DFT results

Bi4Se5 in R-3m, no. 166 by r2SCAN+rVV10 => atomic volume 29.6 Å³/atom
Y3Fe7Al2 in R-3m, no. 166 by r2SCAN => D(EF) 0.64 per eV per atom
C40 VGe2 in P6422 by r2SCAN => mean atoms-in-molecules (AIM) basin volume for V 10.7 Å^3, mean atoms-in-molecules (AIM) basin volume for Ge 16.3 Å^3
MoCo3Ni3 in Pmmn, no. 59 by r2SCAN => volumetric mass density 9.16 g/cm^3, signed distance to the hull of all other phases (positive above) 176 meV/atom, crystal binding energy relative to isolated atoms 4.68 eV per atom, D(EF) 0.66 per eV per atom
CuAlTe2(110) (I-42d)/CuI(110) (F-43m) by HSE06 (remark: not checked against measurements) => hole barrier from the film into the substrate 0.43 eV, electron barrier from the substrate into the film -0.01 eV
rocksalt chromium monoselenide by r2SCAN => volumetric mass density 5.77 g/cm^3, signed distance to the hull of all other phases (positive above) 28 meV/atom, crystal binding energy relative to isolated atoms 3.70 eV per atom, D(EF) 0.39 per eV per atom [measured: CrSe (P63/mmc): density 6.1 g/cm³]
Tb(0001) (P6_3/mmc) on an AlN(0001)B (P6_3mc) substrate, lattice match 2 by r2SCAN+rVV10 (remark: this method failed a lab check: work of separation) => separation work 3.61 J m-2
Sr2Pd2Pt in C2/c, no. 15 by r2SCAN => formation enthalpy -0.69 eV per atom
perovskite potassium trifluorocobaltate(II) by PBEsol+U (remark: on the crystal relaxed again in that) => total (electronic + ionic) dielectric constant 8.2 [measured: static permittivity 7.01 (infrared reflectivity fit)]
MgF2 (magnesium difluoride) in Cmce, no. 64 by PET-MAD-S 1.6+D3(BJ) (machine-learned potential) => atomic volume 11.7 Å³/atom [measured: MgF2 (P42/mnm): volume 10.87 Å³/atom (diffraction)]
Sr3GdSb3 in Cc, no. 9 by r2SCAN+rVV10 => net magnetic moment μ 0.00 μ_B/atom
NaBaInS3 in Cmcm, no. 63 by r2SCAN+rVV10 => energy above hull (E_hull) 72 meV/atom, crystal binding energy relative to isolated atoms 4.03 eV per atom, volumetric mass density 4.05 g/cm^3